At the PBEsol level, the (001) surface of Ruddlesden-Popper Ba2PbO4 in I4/mmm (13.3 Å film) shows an average nearest-neighbor distance of 2.309 Å, a slab thickness between the outermost nuclei of 10.91 Å and a shortest interatomic distance of 2.128 Å.

At the r2SCAN level, orthorhombic ZnSbAs in Pna2₁, orthorhombic shows a ρ_calc of 5.38 g/cm³, an E_hull (compound itself excluded from the hull) of 34 meV atom⁻¹ and a cohesive energy of 2.42 eV/atom.

At the PBEsol level, VWC in I-4m2 shows a resistivity ρ at 300 K of 43.0 μΩ-cm.

Measurements on CsFeO2 (Pbca) find an ordered moment of 3.9 μB (for Fe, neutron powder diffraction). At the r2SCAN+U level, CsFeO2 in Cc shows a largest atomic magnetic moment of 3.67 μ_B, a magnetic polarization J of 0.00 T and a lowest energy among non-FM spin configurations, referenced to FM of -344.6 meV per magnetic atom.

According to HSE06, Cs2PoF6 in P-3m1 has a calculated minimum direct band gap of 6.13 eV, a ρ_calc of 5.01 g/cm³ and an E_hull (compound itself excluded from the hull) of -4 meV atom⁻¹.

At the r2SCAN level, triclinic Na₂Fe₃O₆ in P-1, triclinic shows a ρ_calc of 4.11 g/cm³, an E_hull (compound itself excluded from the hull) of 46 meV atom⁻¹ and a cohesive energy of 4.68 eV/atom.

As measured, Ca3(BO3)2 (R-3c) has a density of 3.11 g/cm³ (takedaite, calculated from cell, X-ray). At the r2SCAN level, takedaite (tricalcium diborate) shows a ρ_calc of 3.12 g/cm³, an E_hull (compound itself excluded from the hull) of -52 meV atom⁻¹ and a cohesive energy of 6.39 eV/atom.

According to r2SCAN+rVV10, La4Cu2O4S3 in I4/mmm has a ρ_calc of 6.07 g/cm³, an E_hull (compound itself excluded from the hull) of 29 meV atom⁻¹ and a cohesive energy of 6.26 eV/atom.

When CdZn4S5 (alloy, F-43m) is measured, the band gap is 3.25 eV (film, 190 nm, optical absorption). According to r2SCAN, trigonal CdZn₄S₅ in P3m1, trigonal has a calculated minimum direct band gap of 1.97 eV.

According to r2SCAN, tetragonal lithium carbodiimide (Li₂CN₂) in I4/mmm, tetragonal (-1.5% (001) biaxial strain) has a m_e* of 0.70 m0.

At the HSE06 level, tetragonal BaMg₂F₆ in P4/mmm, tetragonal shows a calculated minimum direct band gap of 9.53 eV.

Experiment gives LaCuS2 (P21/c) a density of 5.3 g/cm³ (monoclinic, single crystal, X-ray density). At the r2SCAN level, LaCuS2 in P21/c shows a ρ_calc of 5.33 g/cm³ and a cohesive energy of 5.13 eV/atom.

At the rigid-ion Morse (force field) level, gamma-lithium metaaluminate (-0.5% (001) biaxial strain) shows an E_strain of 0.162 meV atom⁻¹ and an average in-plane stress (σ_xx + σ_yy)/2 (tensile > 0) of -0.517 GPa.

At the PBEsol level, zinc-blende SnGe shows a Hill shear modulus of 31.00 GPa, an isotropic Young's modulus in the Voigt–Reuss–Hill (VRH) scheme of 77.85 GPa, a single-crystal elastic constant C11 of 82.71 GPa, a single-crystal elastic constant C12 of 38.34 GPa, a single-crystal elastic constant C44 of 38.78 GPa and an isotropic Poisson ratio (VRH) of 0.256.

According to PBE0@PBE, tetragonal indium orthoniobate (InNbO₄) in P-4m2, tetragonal has a calculated smallest valence-to-conduction band gap at the same k-point of 5.042 eV.

At the r2SCAN+rVV10 level, LaWO3N in P1 shows a volume per atom of 14.2 Å³/atom.

At the PET-OMAD-S (machine-learned potential) level, rhombohedral Mg₂TiSnO₆ in R3, rhombohedral shows a Hill shear modulus of 77.49 GPa, an isotropic Young's modulus in the Voigt–Reuss–Hill (VRH) scheme of 199.1 GPa, a max. Γ phonon freq. (computed cell) of 658.5 cm-1, an energy of mixing ΔE_mix (reference states: MgTiO₃ and MgSnO₃, both in space group R-3) of 31.77 meV atom⁻¹, an isotropic Poisson ratio (VRH) of 0.285 and a polycrystalline longitudinal elastic wave velocity v_l of 7.332 km/s.

According to PBE, monoclinic CsCrBr₂Cl₂ in C2/c, monoclinic has a ρ_calc of 2.79 g/cm³, an E_hull (compound itself excluded from the hull) of 42 meV atom⁻¹ and a cohesive energy of 3.06 eV/atom.

Measurements on KScO2 (R-3m) find a density of 3.46 g/cm³ (α-NaFeO2 type, powder). At the r2SCAN level, rhombohedral KScO₂ in R-3m, rhombohedral shows a ρ_calc of 3.53 g/cm³, an E_hull (compound itself excluded from the hull) of -108 meV atom⁻¹ and a cohesive energy of 5.66 eV/atom.

According to WC, the (110) surface plane of tetragonal InLiO in P4/mmm, tetragonal (6.2 Å thin film) (remark: doubtful: it includes the strain energy of another functional's geometry) has an E_surf of 0.49 J/m2.

At the LDA level, the (010) surface plane of monoclinic Fe₂CoNi in Cm, monoclinic (6.3 Å thin film) shows a DOS within ~0.2 eV of E_F of 1.122 states/eV per atom, a spin polarization around the Fermi energy of -61.74 % and a maximum spin magnetic moment on a single atom of 2.991 μ_B.

At the PBEsol level, tetragonal YLuAl₂O₆ in I-42m, tetragonal (in the LaLuAl₂O₆ lattice) shows a directionally averaged hole effective mass (harmonic mean) of 0.983 m0.

At the r2SCAN level, tetragonal CaAl₂Se₄ in I422, tetragonal shows an E_hull (compound itself excluded from the hull) of 29 meV atom⁻¹.

According to r2SCAN+rVV10, trigonal LiSc₂Cu₃P₄ in P3m1, trigonal has a magnetic moment of 0.00 Bohr magnetons per atom.